GGA-PBEsol predicts that GaBAsSb [R3m] (+0.8% biaxial strain in the (0001) plane) has a bulk modulus of 78 GPa. GGA-PBE predicts that rock-salt zirconium monophosphide has a theoretical density of 5.49 g cm⁻³, a decomposition energy (negative if stable) of 46 meV per atom, a cohesive energy of 6.22 eV/atom and a Fermi-level density of states of 0.47 per eV per atom. Experimentally, ZrP (Fm-3m) has a density of 5.43 g/cm³ (α, X-ray). HSE predicts that Tl3SbTe3 [R3m] has a computed E_g^dir of 0.85 eV. r²SCAN gives BaIr2Al2 [I4/mmm] a theoretical density of 9.15 g cm⁻³, a decomposition energy (negative if stable) of 163 meV per atom, a cohesive energy of 5.36 eV/atom and a Fermi-level density of states of 0.20 per eV per atom. GW (G₀W₀@PBE) gives zinc-blende AlP [F-43m] a computed band gap of 2.4 eV. In the lab, AlP (F-43m) shows a band gap of 2.45 eV (300 K, indirect). r2SCAN+rVV10 predicts that CsTlSnSe3 [Cmc2_1] has a volume of 34 A^3/atom. r²SCAN predicts that Ba3B6O11F2 [P2_1] has a volume of 12 A^3/atom. Experiment gives it a volume of 12.03 Å³/atom (296 K, diffraction). r2SCAN+rVV10 gives MoTcCl7 [P1] a formation energy per atom of -1.1 eV/atom. DFT-LDA gives cubic perovskite sodium tantalate ((001)-plane biaxial strain: +2%) (remark: doubtful) a lowest zone-center optical phonon frequency (negative if imaginary) of -142.6 cm-1. r2SCAN+rVV10 predicts that ReAlSi [Cm] has a volume of 13 A^3/atom. GGA-PBEsol predicts that hcp Zn [P63/mmc] (at 20 GPa) has a cell length a of 2.585 Å, a lattice parameter c of 4.151 Å, a theoretical density of 9.042 g cm⁻³, an avg. NN distance r_NN of 2.556 Å, a min. Zn–1NN distance of 2.556 Å and a largest Zn–ligand distance in the first coordination shell of 2.585 Å. As measured, Zn (distorted hcp, P63/mmc) at ambient pressure has a density of 7.14 g/cm³ (298 K). As measured, Zn (hcp, P63/mmc) at ambient pressure has a = 2.665, c = 4.947 Å (298 K). r2SCAN+rVV10 predicts that KMn2PSe [Cmcm] has a net magnetic moment μ of 0.0 μB per atom. r²SCAN predicts that CaAlAcO4 [I4mm] has a computed E_g^dir of 4.01 eV. r2SCAN+rVV10 gives NaVSe2 [R-3m] a volume of 21 A^3/atom. r²SCAN gives Cs3CuO2 [P4_2/mnm] a theoretical density of 4.94 g cm⁻³ and a cohesive energy of 3.07 eV/atom. r2SCAN+rVV10 predicts that Sr2SiS4 [P2_1/m] has a volume of 24 A^3/atom. r²SCAN predicts that Ni3Zn2Al [P4/mmm] has a theoretical density of 7.94 g cm⁻³, a decomposition energy (negative if stable) of 3 meV per atom, a cohesive energy of 3.81 eV/atom and a Fermi-level density of states of 0.45 per eV per atom. r²SCAN predicts that thallium formate [C2/c] has a volume of 17 A^3/atom. r2SCAN+rVV10 gives MnSbOF3 [P-1] a theoretical density of 4.63 g cm⁻³ and a cohesive energy of 4.30 eV/atom. GGA-PBEsol predicts that B3N2P [I-4m2] has a polycrystalline shear modulus in the Voigt-Reuss-Hill approximation of 254.2 GPa, a polycrystalline Young's modulus (Hill) of 582.4 GPa, an elastic stiffness c11 of 613.0 GPa, an elastic stiffness c12 of 50.69 GPa and an elastic stiffness c13 of 143.0 GPa. GGA-PBEsol gives TaSiC2 [P-6m2] a lowest zone-center optical phonon frequency (negative if imaginary) of -197.6 cm-1. r2SCAN+rVV10, averaged at 300 K gives Ba3P4 [Fdd2] a mean hole effective mass m_h* of 0.96 mₑ. r²SCAN predicts that LiTaO2 [P6_3/mmc] has a theoretical density of 9.63 g cm⁻³, a decomposition energy (negative if stable) of -28 meV per atom and a cohesive energy of 6.39 eV/atom. r2SCAN+rVV10 predicts that Mn3SeS2 [P-62m] has a theoretical density of 4.83 g cm⁻³, a decomposition energy (negative if stable) of 8 meV per atom and a cohesive energy of 4.24 eV/atom. PET-OMAD-S (machine-learned potential) gives RbCl [R-3m] a θ_D^el of 195.4 K. Experiment gives RbCl (Fm-3m) a Debye temperature of 165 K. r2SCAN+rVV10 gives BaBeCl4 [I-4] a net magnetic moment μ of 0.0 μB per atom. r²SCAN gives MnCr2Te2Se2 [R3m] a volume of 24 A^3/atom. GGA-PBEsol predicts that antiperovskite Ni3CdC has a formation energy per atom of 0.0 eV/atom. r2SCAN+U predicts that Li2VF4 [Imma] has a theoretical density of 3.15 g cm⁻³. r²SCAN gives Ho2MgGe2 [P4/mbm] a formation energy per atom of -0.9 eV/atom. r²SCAN predicts that GdCo2NiB2 [Cmmm] has a net magnetic moment μ of 1.2 μB per atom. r2SCAN+rVV10 predicts that Ba2Mg3MnSb4 [P3m1] has a maximum local magnetic moment of 4.39 μ_B, a saturation magnetization of 0.00 T and a magnetic energy difference ΔE = E_other − E_FM (lowest-energy other order) of -43 meV per magnetic atom.